crystal, space group, system, theory, remark, result, experiment
Ba₂Sr₅, No. 15, -, DFT-r2SCAN, -, atomic volume 59 Å³ per atom, -
Ca(VO)₂(PO₄)₂, No. 43, -, r2SCAN+U, -, atomic volume 11 Å³ per atom, "volume 11.15 Å³/atom (293 K, diffraction)"
CsH₃As₄O₁₂, No. 1, -, DFT-r2SCAN, -, hole eff. mass (6° from a) 6.2 mₑ; effective mass of holes at an angle of 6° to [011̄] 39 mₑ, -
BaTe3, P-421m, -, r2SCAN with spin–orbit coupling, "The undoped crystal's own electrons and holes change the coefficient by 10 μV/K or more up to 10¹⁹ per cm³ at 900 K, and the second set's often at heavier doping and lower temperature too. Those values hang on the gap, and on giving electrons and holes the same relaxation time. r2SCAN usually makes a gap too narrow. HSE06 gives these bands a gap of 1.38 eV", undoped Seebeck coefficient at 600 K in the density-of-states scattering model -780 μV K⁻¹; undoped Seebeck coefficient at 900 K in the density-of-states scattering model -519 μV K⁻¹, -
CuHgSbSe₃, No. 9, -, DD-r2SCANH with spin-orbit coupling, -, calculated band-gap energy 1.1 eV, -
HfSSe, No. 156, under an applied pressure of 2 GPa, rVV10, -, softest optical mode frequency at q = 0 (negative if unstable) 19.42 cm⁻¹, -
ZnVSiO5, P-1, -, r2SCAN+U, -, electron effective mass 2.80 mₑ, -
Sr₆YFe(BO₃)₆, No. 148, "neutral Fe vacancy, Fe-rich growth conditions", r2SCAN+U, -, E_form 7.8 eV, -
Ba₂RhHfO₆, No. 225, -, DFT-r2SCAN, -, average net Bader charge per Ba atom 1.58 e; average net Bader charge per Rh atom 1.64 e; average net Bader charge per Hf atom 2.63 e; average net Bader charge per O atom -1.24 e, -
CsAg₃S₂, No. 164, -, DFT-r2SCAN, -, atomic volume 31 Å³ per atom, CsAg3S2 (C2/m): volume 24.09 Å³/atom (diffraction)
OsSn₂, No. 140, +3% axial strain in the [100] direction, OFR2, doubtful: the cell's symmetry or starting geometry may have kept it from a lower structure, density of states within about 0.2 eV of the Fermi energy 0.852 states/eV per atom, -
GdMoO₄Br, No. 2, at T = 300 K, DFT-r2SCAN, -, median free path ℓ of the phonons that carry heat 5.5 nm; median group velocity of heat-carrying phonons 1.7 km/s; median lifetime of heat-carrying phonons 3.4 ps, -
sulvanite copper niobium sulfide, No. 215, at T = 600 K, DFT-r2SCAN, -, cubic anharmonic force as a percentage of the harmonic force at classical thermal displacements 25; 4ph percentage of the scattering rate of heat-carrying modes 17; 100 × κC/(κP + κC) 7, -
magnesium aluminium oxide spinel, -, -, r2SCAN+rVV10, -, electron DOS mass 0.39 mₑ; hole DOS mass 16.07 mₑ; minimum energy separation to the next conduction band for states near the CBM 2.76 eV; smallest principal value of the conduction-band effective mass tensor 0.40 mₑ; m*e along the heaviest axis 0.40 mₑ; splitting between the spin-up and spin-down conduction band minima 0.00 eV, -
Ru₂NiAl₃, No. 164, ε_biax = +4.5% in the (0001) plane, DFT (LDA), -, softest optical mode frequency at q = 0 (negative if unstable) 154.5 cm⁻¹, -
NaYSn₂Br₈, No. 10, -, r2SCAN+rVV10, -, Y 4d orbital occupancy per atom 1.7; Sn 5s orbital occupancy per atom 2.0; centroid of the occupied Sn 5s PDOS (E_VBM = 0) -4.95 eV; Sn 5p orbital occupancy per atom 1.4; Br 4p orbital occupancy per atom 5.4; centroid of the occupied Br 4p PDOS (E_VBM = 0) -2.28 eV, -
delafossite YCuO₂, No. 166, ε_biax = -2% in the (112̄0) plane, DFT-r2SCAN, -, calculated band-gap energy 2.8 eV, unstrained YCuO2 (phase not stated): optical gap 3.5 eV
C₁₅H₁₀Cl₃NO₂, No. 2, -, r2SCAN+rVV10, -, energy above the convex hull 282 meV atom⁻¹; cohesive energy Ec 5.12 eV per atom; crystal density 1.67 g cm⁻³, -
Cu2MgSiTe4, I-42m, "Mg vacancy, in the growth that favours it most", r2SCAN+rVV10 with HSE06 band edges, further charges may be stable, formation energy for EF in the middle of the band gap 0.28 eV, -
C₆H₉NO₆, No. 9, -, r2SCAN+rVV10, -, bulk modulus divided by modulus of rigidity 2.66; longitudinal sound velocity vL 4.39 km/s; shear wave velocity 2.20 km/s; average elastic wave velocity vm 2.46 km/s; Debye characteristic temperature 363 K; lower limit of lattice thermal conductivity 1.2 W/mK, -
CdHg₃Te₄, No. 115, -, DFT-r2SCAN, -, softest optical mode frequency at q = 0 (negative if unstable) 17.13 cm⁻¹, -
Ra₂La(CO₃)₃F, No. 11, -, DFT-r2SCAN, -, energy above the convex hull 1 meV atom⁻¹; cohesive energy Ec 6.12 eV per atom; crystal density 5.72 g cm⁻³; E_form (SOC) -2.605 eV per atom, -
Li₃Al₂, No. 166, -, revPBE+D3, -, atomic volume 15 Å³ per atom, -
PdInTe4, C2/m, -, r2SCAN+rVV10, -, unscreened free-electron (Drude) plasma energy 4.50 eV; smallest eigenvalue of the unscreened plasma frequency tensor 4.25 eV; energy of the lowest-lying plasmon 16.46 eV; LSPR quality factor −ε′/ε″ (λ = 633 nm) 0.64; fraction of incident sunlight absorbed by an opaque specimen 33 %; visible light transmittance of a 10 nm film 26 %, -